Calculated properties

| formula | symmetry | system | method | theoretical Eg [eV] | experimental value |
|---|---|---|---|---|---|
| Ti2Rh6B | Fm-3m | - | PBE | 0.00 | - |
| Sr2Ca | Pnma | - | HSE06 | 0.00 | - |
| CaLuAgTe3 | R3m | - | HSE06 | 1.54 | - |
| NaCl-type LaS | - | (001)-plane biaxial strain: -2.4%, cell clamped out of plane | r2SCAN | 0.00 | unstrained LaS (Fm-3m): band gap 0 eV (a metal, no gap) |
| LiAgAuSn | F-43m | - | optB88-vdW | 0.00 | - |
| La2GeSiO7 | Cm | - | HSE06 | 6.01 | - |
| LaAs2 | Cc | - | DD-r2SCANH with spin-orbit coupling | 1.04 | - |
| Sr3As10P4 | P21/c | - | r2SCAN+rVV10 | 1.47 | - |
| OsO2 | P42/mnm | pressurized to 7.5 GPa | r2SCAN | 0.00 | - |
| BAl3As4 | R3m | - | HSE06+D3(BJ) | 1.09 | - |
| SiPCl | P3m1 | - | HSE06 | 3.07 | - |
| FeSc3O6 | Cm | - | HSE06 | 4.49 | - |